Computed values

r²SCAN predicts that ZnAg$_{6}$MgBa$_{2}$ (space group C2/m) has an E_above_hull of 97 meV per atom, a crystal binding energy relative to isolated atoms of 2.59 eV per atom, a total density of states (TDOS) at E$_{F}$ of 0.50 per eV per atom, a bare Sommerfeld coefficient of 11.8 mJ/(mol K²) and a mass per unit volume of 6.44 g/cm^3. r²SCAN predicts that AlIr$_{4}$Y$_{2}$Si$_{3}$ (space group P-4m2) has an E_above_hull of 4 meV per atom, a crystal binding energy relative to isolated atoms of 6.57 eV per atom, a total density of states (TDOS) at E$_{F}$ of 0.58 per eV per atom, a bare Sommerfeld coefficient of 13.7 mJ/(mol K²), a mass per unit volume of 10.46 g/cm^3 and a formation energy E$_{f}$ calculated with spin–orbit coupling (SOC) of -1.124 eV per atom. r²SCAN predicts that Sn$_{6}$Mn$_{6}$Mg (space group P6/mmm) has an E_above_hull of 25 meV per atom, a crystal binding energy relative to isolated atoms of 3.18 eV per atom, a total density of states (TDOS) at E$_{F}$ of 0.41 per eV per atom, a bare Sommerfeld coefficient of 12.6 mJ/(mol K²), a mass per unit volume of 7.14 g/cm^3 and a formation energy E$_{f}$ calculated with spin–orbit coupling (SOC) of -0.052 eV per atom. r2SCAN, harmonic, at constant volume predicts that PtGe$_{3}$O$_{8}$ (space group P-42$_{1}$m) has a molar heat capacity at constant volume at 298 K (harmonic, r²SCAN) of 204 J/(mol K). PBEsol+DMFT predicts that the (010) surface of Hf2NbVN4 (space group Cm) (4.7 Å film) has a Sommerfeld coefficient of 16.848 mJ/(mol K²). r2SCAN+rVV10 gives AmSe$_{2}$Cl$_{2}$ (space group C2/m) an E_above_hull of 129 meV per atom, a crystal binding energy relative to isolated atoms of 3.63 eV per atom, a total density of states (TDOS) at E$_{F}$ of 0.35 per eV per atom, a bare Sommerfeld coefficient of 4.15 mJ/(mol K²), a mass per unit volume of 5.13 g/cm^3 and a formation energy E$_{f}$ calculated with spin–orbit coupling (SOC) of -1.514 eV per atom. r2SCAN+rVV10 predicts that CdK$_{4}$Cl$_{6}$ (space group R-3c) has a 50 K vibrational entropy of 60 J/(mol K), a 100 K vibrational entropy of 173 J/(mol K), a 200 K vibrational entropy of 334 J/(mol K), a 298 K vibrational entropy of 439 J/(mol K), a 600 K vibrational entropy of 627 J/(mol K) and a 1000 K vibrational entropy of 767 J/(mol K). r²SCAN gives AlMg$_{3}$Y$_{4}$ (space group R-3m) an E_above_hull of 3 meV per atom, a crystal binding energy relative to isolated atoms of 3.36 eV per atom, a total density of states (TDOS) at E$_{F}$ of 0.85 per eV per atom, a bare Sommerfeld coefficient of 15.92 mJ/(mol K²) and a mass per unit volume of 3.58 g/cm^3. r²SCAN gives Au$_{2}$RuLa$_{6}$O (space group P2$_{1}$/c) an E_above_hull of 76 meV per atom, a crystal binding energy relative to isolated atoms of 4.99 eV per atom, a total density of states (TDOS) at E$_{F}$ of 0.77 per eV per atom, a bare Sommerfeld coefficient of 18.2 mJ/(mol K²), a mass per unit volume of 8.03 g/cm^3 and a formation energy E$_{f}$ calculated with spin–orbit coupling (SOC) of -1.044 eV per atom. Experimentally, Bi2Te3 (R-3m) has a volume of 33.95 Å³/atom (diffraction), a density of 7.862 g/cm³ (tellurobismuthite, Bi2Te2S type, 298 K, X-ray diffraction), a bulk modulus of 32.5 GPa (alpha, rhombohedral tetradymite) and a heat capacity of 124 J/(mol K) (tetradymite, 300 K). r2SCAN+rVV10 predicts that rhombohedral Bi$_{2}$Te$_{3}$ (space group R-3m) has an equilibrium volume at 300 K of 35.49 Å^3/atom, a mass density at 300 K of 7.49 g/cm^3, a bulk modulus K$_{0}$ in the static approximation of 28 GPa, a K(T = 0 K) of 27 GPa, a K(T = 300 K) of 24 GPa and a Cp at 300 K of 124.5 J/(mol K). PBEsol+DMFT gives anti-CdI2-type Ti$_{2}$O ([0001]–[1-100] shear strain: +2.25%) a Sommerfeld coefficient of 3.045 mJ/(mol K²). PBEsol+DMFT gives RhB (space group P63/mmc) a Sommerfeld coefficient of 0.660 mJ/(mol K²). r2SCAN+U+rVV10 gives NaMnCl5 (space group C2/c) an E_above_hull of 74 meV per atom, a total density of states (TDOS) at E$_{F}$ of 0.25 per eV per atom, a bare Sommerfeld coefficient of 4.20 mJ/(mol K²) and a mass per unit volume of 2.65 g/cm^3. PBEsol+DMFT predicts that CoW (space group R-3m) has a Sommerfeld coefficient of 8.336 mJ/(mol K²). r2SCAN, harmonic predicts that Ni$_{2}$PaDyB$_{8}$ (space group I4/mmm) has a r2SCAN first phonon gap ω$_{top}$/ω$_{bottom}$ (no gap = 1) of 1.13, a zero-point energy (r2SCAN) of 87.4 meV per atom and a r²SCAN-calculated S$_{vib}$ at 298 K of 188 J/(mol K). r²SCAN gives FeVNb$_{6}$ (space group I4/mmm) an E_above_hull of 78 meV per atom, a crystal binding energy relative to isolated atoms of 5.94 eV per atom, a total density of states (TDOS) at E$_{F}$ of 0.87 per eV per atom, a bare Sommerfeld coefficient of 16.48 mJ/(mol K²) and a mass per unit volume of 8.29 g/cm^3. PBEsol+DMFT predicts that CoRh2Ni (space group I-4m2) has a Sommerfeld coefficient of 33.292 mJ/(mol K²). PBEsol+DMFT gives FeIr2Pt (space group I-4m2) a Sommerfeld coefficient of 36.284 mJ/(mol K²). PBEsol+DMFT gives Pd$_{2}$BaSb$_{2}$ (space group I4/mmm) (under uniaxial strain of +3.6% in the [100] direction, other dimensions fixed) a Sommerfeld coefficient of 4.970 mJ/(mol K²). PBEsol+DMFT gives CoHf$_{2}$N (space group Cmcm) (-0.8% axial strain in the [010] direction) a Sommerfeld coefficient of 7.828 mJ/(mol K²). r²SCAN predicts that LiSr3As2H (space group Pnma) has a C$_{V}$,m at 50 K of 57.4 J/(mol K), a C$_{V}$,m at 100 K of 104.3 J/(mol K), a C$_{V}$,m at 200 K of 135.1 J/(mol K), a C$_{V}$,m at 298 K of 149.1 J/(mol K), a C$_{V}$,m at 600 K of 165.2 J/(mol K) and a C$_{V}$,m at 1000 K of 170.8 J/(mol K). r²SCAN gives NiIr$_{2}$Ge (space group Fmmm) an E_above_hull of 87 meV per atom, a crystal binding energy relative to isolated atoms of 5.80 eV per atom, a total density of states (TDOS) at E$_{F}$ of 0.66 per eV per atom, a bare Sommerfeld coefficient of 6.24 mJ/(mol K²), a mass per unit volume of 16.21 g/cm^3 and a formation energy E$_{f}$ calculated with spin–orbit coupling (SOC) of -0.101 eV per atom. r²SCAN gives Zn$_{3}$Cu$_{4}$MgLa$_{2}$ (space group P-4m2) an E_above_hull of 67 meV per atom, a crystal binding energy relative to isolated atoms of 3.16 eV per atom, a total density of states (TDOS) at E$_{F}$ of 0.71 per eV per atom, a bare Sommerfeld coefficient of 16.7 mJ/(mol K²) and a mass per unit volume of 6.63 g/cm^3. r2SCAN+U gives CrNa$_{3}$Cl$_{6}$ (space group P-31c) a 50 K vibrational entropy of 41 J/(mol K), a 100 K vibrational entropy of 119 J/(mol K), a 200 K vibrational entropy of 251 J/(mol K), a 298 K vibrational entropy of 342 J/(mol K), a 600 K vibrational entropy of 510 J/(mol K) and a 1000 K vibrational entropy of 636 J/(mol K). PBEsol+DMFT gives Ru2Si3 (space group I4/mmm) a Sommerfeld coefficient of 19.520 mJ/(mol K²). r²SCAN gives Be$_{2}$TeSe (space group I-42d) a 50 K vibrational entropy of 8.4 J/(mol K), a 100 K vibrational entropy of 29.2 J/(mol K), a 200 K vibrational entropy of 66.0 J/(mol K), a 298 K vibrational entropy of 95.6 J/(mol K), a 600 K vibrational entropy of 158.0 J/(mol K) and a 1000 K vibrational entropy of 207.2 J/(mol K). r²SCAN predicts that GaNi$_{6}$Ti (space group P4/mmm) has an E_above_hull of 0.0 meV per atom, a crystal binding energy relative to isolated atoms of 4.81 eV per atom, a total density of states (TDOS) at E$_{F}$ of 0.59 per eV per atom, a bare Sommerfeld coefficient of 11.20 mJ/(mol K²) and a mass per unit volume of 8.70 g/cm^3. r2SCAN+rVV10 gives La$_{5}$Si$_{2}$Bi$_{2}$ (space group Cmce) an E_above_hull of 16 meV per atom, a crystal binding energy relative to isolated atoms of 4.96 eV per atom, a total density of states (TDOS) at E$_{F}$ of 0.69 per eV per atom, a bare Sommerfeld coefficient of 14.58 mJ/(mol K²), a mass per unit volume of 6.97 g/cm^3 and a formation energy E$_{f}$ calculated with spin–orbit coupling (SOC) of -0.966 eV per atom. In experiments on MoSrO3 (Imma), the Sommerfeld coefficient is 7.9 mJ/(mol K²) (roughly, from the heat capacity, on single crystals). PBEsol+DMFT gives MoSrO$_{3}$ (space group Imma) ((001)-plane biaxial strain: +1.6%) a Sommerfeld coefficient of 7.870 mJ/(mol K²). PET-OMat, harmonic, on a structure that the potential relaxed and DFT didn't predicts that RuInNiLaO$_{6}$ (space group P-1) has an upper-to-lower edge frequency ratio of the lowest phonon band gap (machine-learning potential, 1 if no gap) of 1.03, a zero-point energy from a machine-learned potential of 55.7 meV per atom and a vibrational contribution to the entropy at T = 298 K (ML potential) of 229 J/(mol K). r2SCAN+rVV10 predicts that AlAsO$_{3}$ (space group R-3) has a C$_{V}$,m at 50 K of 7.0 J/(mol K), a C$_{V}$,m at 100 K of 25.0 J/(mol K), a C$_{V}$,m at 200 K of 62.0 J/(mol K), a C$_{V}$,m at 298 K of 85.5 J/(mol K), a C$_{V}$,m at 600 K of 112.0 J/(mol K) and a C$_{V}$,m at 1000 K of 120.0 J/(mol K). r²SCAN gives Al$_{3}$ZnMg$_{2}$ (space group Cm) an E_above_hull of 46 meV per atom, a crystal binding energy relative to isolated atoms of 2.62 eV per atom, a total density of states (TDOS) at E$_{F}$ of 0.22 per eV per atom, a bare Sommerfeld coefficient of 3.12 mJ/(mol K²) and a mass per unit volume of 2.87 g/cm^3.